First-principles data

r²SCAN run on B32 LiCd finished: density of states within about 0.2 eV of the Fermi level = 0.314 states/eV per atom, mean Fermi velocity = 10.87 10⁵ m/s, Drude plasma energy (mean over directions) = 7.462 eV, resistivity times mean free path, ρλ (mean over directions) = 10.15 10⁻¹⁶ Ω m²
AM05 run on C1 Hf1 N1 Ta1 in P3m1, no. 156 finished: density of states within about 0.2 eV of the Fermi level = 0.198 states/eV per atom, mean Fermi velocity = 5.020 10⁵ m/s
GGA-PBE run on bcc Ta, at 16 GPa finished: density of states within about 0.2 eV of the Fermi level = 1.253 states/eV per atom, mean Fermi velocity = 6.376 10⁵ m/s
GGA-PBE run on fcc Ir in Fm-3m, +5.4% shear strain between [001] and [110] finished: density of states within about 0.2 eV of the Fermi level = 0.979 states/eV per atom, mean Fermi velocity = 7.392 10⁵ m/s, Drude plasma energy (mean over directions) = 10.39 eV, resistivity times mean free path, ρλ (mean over directions) = 3.725 10⁻¹⁶ Ω m², energy relative to the unstrained cell = 34.52 meV/atom, shear stress = 14.12 GPa; vs observed: Ir (Fm-3m): product of resistivity and mean free path = 3.8 10⁻¹⁶ Ω m² (film, 295 K, by Fuchs' model, Fuchs-Sondheimer fit of resistivity against thickness)
WC run on Ga1 Ru2 Ti1 in P4/mmm, no. 123 finished: density of states within about 0.2 eV of the Fermi level = 0.602 states/eV per atom, mean Fermi velocity = 3.965 10⁵ m/s
GGA-PBE run on AlB2-type YB2 in P6/mmm finished: density of states within about 0.2 eV of the Fermi level = 0.326 states/eV per atom, mean Fermi velocity = 6.022 10⁵ m/s
r2SCAN+D3(BJ) run on Be1 C1 Si1 Te1 in R3m, no. 160 finished: density of states within about 0.2 eV of the Fermi level = 0.168 states/eV per atom, mean Fermi velocity = 5.952 10⁵ m/s
GGA-PBEsol run on Mo2 Nb1 W1 in Cmmm, no. 65 finished: density of states within about 0.2 eV of the Fermi level = 0.455 states/eV per atom, mean Fermi velocity = 7.472 10⁵ m/s, shear modulus (Hill average) = 117.3 GPa, Young's modulus (Hill average) = 306.7 GPa, Poisson's ratio (Hill average) = 0.307, longitudinal speed of sound in a polycrystal = 5.872 km/s
DFT-LDA run on IrO2 in P42/mnm, -1.2% biaxial strain in the (001) plane finished: density of states within about 0.2 eV of the Fermi level = 0.461 states/eV per atom
GGA-PBE run on α-Ta2C in P-3m1 finished: density of states within about 0.2 eV of the Fermi level = 0.236 states/eV per atom, mean Fermi velocity = 4.463 10⁵ m/s
GGA-PBEsol run on CsCl-type RuAl finished: density of states within about 0.2 eV of the Fermi level = 0.778 states/eV per atom, mean Fermi velocity = 5.671 10⁵ m/s, Drude plasma energy (mean over directions) = 7.867 eV, resistivity times mean free path, ρλ (mean over directions) = 5.529 10⁻¹⁶ Ω m²
revTPSS run on B20 TcSi finished: density of states within about 0.2 eV of the Fermi level = 0.711 states/eV per atom
r²SCAN run on Bi2 Sb1 Te3 in P-3m1, no. 164, -2.4% biaxial strain in the (0001) plane, other dimensions held finished: density of states within about 0.2 eV of the Fermi level = 0.588 states/eV per atom, energy relative to the unstrained cell = 16.23 meV/atom, mean in-plane stress, positive in tension = -3.416 GPa
GGA-PBEsol run on Ge1 Mo1 Si1 in P4/nmm, no. 129 finished: density of states within about 0.2 eV of the Fermi level = 0.129 states/eV per atom, shear modulus (Hill average) = 164.9 GPa, Young's modulus (Hill average) = 386.6 GPa, elastic constant C11 = 372.5 GPa, elastic constant C12 = 118.3 GPa, elastic constant C13 = 91.88 GPa
BLYP run on P1 Y1 in Fm-3m, no. 225 finished: density of states within about 0.2 eV of the Fermi level = 0.087 states/eV per atom
GGA-PBEsol run on Ag1 Al1 Cu1 Ir1 in P3m1, no. 156, on the lattice of RuIrAgCu finished: density of states within about 0.2 eV of the Fermi level = 0.444 states/eV per atom, mean Fermi velocity = 5.894 10⁵ m/s, Drude plasma energy (mean over directions) = 6.208 eV, Drude plasma energy (in the basal plane) = 6.294 eV, Drude plasma energy (along c) = 6.030 eV, resistivity times mean free path, ρλ (mean over directions) = 9.712 10⁻¹⁶ Ω m²
GGA-PBEsol run on NiI in Fm-3m finished: density of states within about 0.2 eV of the Fermi level = 0.723 states/eV per atom, mean Fermi velocity = 6.184 10⁵ m/s, Drude plasma energy (mean over directions) = 6.199 eV, resistivity times mean free path, ρλ (mean over directions) = 8.032 10⁻¹⁶ Ω m²
DFT-LDA run on nickeline (NiAs) in P63/mmc, no. 194 finished: density of states within about 0.2 eV of the Fermi level = 0.557 states/eV per atom, mean Fermi velocity = 5.677 10⁵ m/s
GGA-PBEsol run on Ru5Pt in R32 finished: density of states within about 0.2 eV of the Fermi level = 0.832 states/eV per atom, shear modulus (Hill average) = 184.6 GPa, Young's modulus (Hill average) = 469.0 GPa, elastic constant C11 = 609.1 GPa, elastic constant C12 = 201.2 GPa, elastic constant C13 = 193.3 GPa
WC run on B2 MgAu in Pm-3m finished: density of states within about 0.2 eV of the Fermi level = 0.268 states/eV per atom, mean Fermi velocity = 13.28 10⁵ m/s, Drude plasma energy (mean over directions) = 8.877 eV, resistivity times mean free path, ρλ (mean over directions) = 8.818 10⁻¹⁶ Ω m²
GGA-PBE run on h-TiAl2 finished: density of states within about 0.2 eV of the Fermi level = 0.444 states/eV per atom
GGA-PBEsol run on VZr2N3 in I4/mmm, on the lattice of HfZr2N3 finished: density of states within about 0.2 eV of the Fermi level = 0.558 states/eV per atom, spin polarisation near the Fermi level = 36.82 %, largest spin moment on one atom = 1.336 μB
PBEsol+SOC run on PtRu3 in Pmmm finished: density of states within about 0.2 eV of the Fermi level = 1.013 states/eV per atom, mean Fermi velocity = 4.613 10⁵ m/s
GGA-PBEsol run on Ru2 Ta1 Ti1 in P4/mmm, no. 123, (110) surface, 4.3 Å film (remark: doubtful) finished: density of states within about 0.2 eV of the Fermi level = 0.841 states/eV per atom